compound, space group, system, experiment, theory, mean atomic volume [Å^3/atom]
MgNiP, P63/mmc, -, -, DFT (r2SCAN), 15
intermetallic NiAl, R-3m, -, NiAl (Pm-3m): volume = 11.96 Å³/atom (diffraction), PET-OMat-S (machine-learned potential), 13
Cl2OPbSn, Pmmn, -, -, SevenNet-0 (machine-learned potential), 26
CsLiOS, P3m1, -, -, DFT-PBE, 26
Si2CSn, Fmm2, -1% uniaxial strain along [001], -, LAK, 19
Lu2PtSn, Fm-3m, -, -, DFT-PBE, 23
SrGe(BO3)2, R-3, -, -, DFT (r2SCAN), 11
samarium zinc antimonide (SmZnSb2), P4/nmm, -, -, DFT (r2SCAN), 25
AlO(NO3), P21/m, -, -, r2SCAN+rVV10, 12
α-Pt2Si, -, -, volume = 15.49 Å³/atom (diffraction), revPBE, 16
C40 CrSi2, P6222, -, volume = 12.02 Å³/atom (diffraction), PET-OMAD-S (machine-learned potential), 12
rock-salt ZnO, Fm-3m, at 12 GPa, "ZnO (P63mc) at ambient pressure: volume = 11.90 Å³/atom (293 K, diffraction)", DFT (LDA), 9
cesium lithium oxide (CsLiO), Cmce, -, -, r2SCAN+rVV10, 19
GeN4Si2, Pm, (010) in-plane biaxial strain of -1.5%, -, PET-OMAD-S (machine-learned potential), 11
CdO6SnTe, P312, -, -, hybrid DFT (HSE06), 13
lead nickel oxide (PbNi3O6), Cmcm, -, -, r2SCAN+rVV10, 12
BGaP2, P3m1, -, -, PET-OMAD-S (machine-learned potential), 16
AgAlTe2, I-42d, -, volume = 29.31 Å³/atom (diffraction), optB88-vdW, 32
hafnium niobium boride (HfNbB4), Pmmm, -, -, PET-OMAD-S (machine-learned potential), 9
(H3O)I·H2O, P1, -, -, optB86b-vdW, 14
intermetallic CrNi8Ga, P4/m, -, -, r2SCAN+rVV10, 11
thulium iridium gallium boride (TmIr4Ga2B), P2/m, -, -, DFT (r2SCAN), 14
CaTl, R-3m, -, CaTl (Pm-3m): volume = 28.47 Å³/atom (diffraction), DFT (LDA), 26
Sc3ZnC, Pm-3m, -, -, DFT (LDA), 17